Computed values

We ran RPBE on the (1 1 1) face of half-Heusler NiZnSb (remark: on the Zn side of (111), nearest to Ni) and found that its energy of CH4's fragments side by side in RPBE is 1.26 eV. When zinc-blende GaBi in F4̄3m is calculated with r2SCAN+rVV10, the wavelength (dip in reflectance) is 480 nm and the reflectance (dip in reflectance) is 38 %. We ran r2SCAN+rVV10 shifted to the HSE06 gap on AlSe in R-3m and found that its calculated onset above band gap is 1.17 eV, its onset of direct absorption at 10 per μm is 3.51 eV, its direct absorption at 589 nm is 0.00 per μm and its efficiency of an ideal solar cell 0.5 μm thick by direct absorption is 3.2 %. We ran r2SCAN on ordered Na₀.₅Li₀.₅H in R3̄m and found that its electron mass (in the ab plane) is 0.83 m_e and its electron mass (along c) is 0.57 m_e. We ran r2SCAN on ordered Hg₀.₃₇₅Zn₀.₆₂₅S₀.₈₇₅Se₀.₁₂₅ in P3m1 (remark: doubtful) and found that its mean lattice thermal conductivity at 300 K is 1.229 W/(m K). We ran PBEsol on Mg₅ZnTe₆ in P3̄1m (uniaxial [0001] strain of -2%) and found that its volume is 25 Å³/atom. When 1T-SnS₂ is calculated with HSE06, the calculated band gap is 2.4 eV. Measurements on SnS2 (P-3m1) find a band gap of 2.28 eV (single crystal, XPS and inverse photoemission). We ran optB88-vdW on ordered Sr₀.₅Ca₀.₅N₂ in C2 and found that its volume is 14 Å³/atom.